DFT results

MACE-MPA-0 (machine-learned potential) run on EuIrGe₂ [R3̄m, No. 166] finished: elastic tensor component C44 = 47.33 GPa, VRH Poisson's ratio = 0.327, longitudinal sound velocity vl (polycrystalline) = 3.377 km s⁻¹, transverse elastic wave velocity in the polycrystal = 1.711 km s⁻¹, Debye characteristic temperature from elastic data = 208.1 K
r²SCAN+U run on Bi₂Mg₁₆O₁₉ [Aem2, No. 39] finished: formation energy from the elements = -2.8 eV/atom
r²SCAN+rVV10 and r²SCAN run on BN [P6̄m2, No. 187] finished: centre of the most intense infrared absorption band = 1371 cm⁻¹, IIR of the strongest band = 1992 km/mol, sum of IR intensities = 2446 km/mol, highest LO frequency of the IR-active modes = 1622 cm⁻¹ [observed: BN (cubic, F-43m): zone-centre LO phonon 1304 cm⁻¹ (polycrystal, 300 K, Raman)]
r²SCAN+U run on CuFeRh₂O₅ [R3m, No. 160] finished: density = 6.61 g/cc, signed distance to the hull of all other phases (positive above) = 27 meV/atom
HSE06 hybrid DFT run on ordered Zn₀.₇₅Cd₀.₂₅ [Pm3̄m, No. 221] finished: calculated VBM–CBM gap = 0.0 eV
r2SCAN meta-GGA run on MnN [F4̄3m, No. 216] finished: modulus of rigidity = 38.4 GPa, tensile modulus = 107 GPa, Poisson's coefficient ν = 0.39, density = 5.22 g/cc, inverse volume compressibility = 157 GPa, universal elastic anisotropy (AU) = 0.44 [observed: MnN (I4/mmm): bulk modulus 173 GPa (powder, X-ray diffraction in a diamond anvil cell)]
r²SCAN+rVV10 run on Ba₃Ge₂N₂ [P2₁/m, No. 11] finished: K0 = 47 GPa
vdW-DF3-opt1 run on Y₉Al₃N₂ [P3̄m1, No. 164], V(Y)× defect (13-fold site), 28-site supercell, all Δμ = 0 relative to the elemental phases (remark: doubtful: it includes the strain energy of another functional's geometry) finished: E_f = 2.1 eV
r²SCAN with HSE06 band edges run on Ba3Ca2Si2N6 [C2/c], Cr on Ca's site (remark: further charges may be stable) finished: zero-phonon line energy E_ZPL for capture of an electron by the defect with charge +2 = 1.49 eV, Franck–Condon relaxation energy on electron trapping by the +2 charge state = 0.81 eV, mean energy of the phonons coupled to electron capture by a center of charge +2 = 61 meV, lower bound on the Huang–Rhys factor S for electron capture in charge state +2 = 13.3, configuration-coordinate crossing-point barrier for electron capture by the +2 charge state = 0.14 eV, PL band maximum ħω_max for radiative capture of a CBM electron in charge state +2 = 0.68 eV
r2SCAN meta-GGA run on amorphous Al75Y13.3Ni11.7 (remark: a learned potential made the glass; this method failed its lab check) finished: thermal conductivity (electron + phonon) at 600 K = 13.1 W/m-K
r²SCAN+rVV10 run on Rb₂Ba₃Br₈ [C2/m, No. 12] finished: electron DOS mass mde = 0.44 m0, Nc at room temperature = 7.4e+18 per cm³, gap to the next-higher conduction band = 0.46 eV, hole mass = 9.2 m0, hole DOS mass mdh = 14 m0, effective density of states for holes at room temperature = 1.4e+21 per cm³
r2SCAN meta-GGA run on MgIrGa [P-6m2] finished: CIE L* = 77, CIELAB red-green coordinate a* = -1, b* = -3, CIE 1976 a,b chroma = 3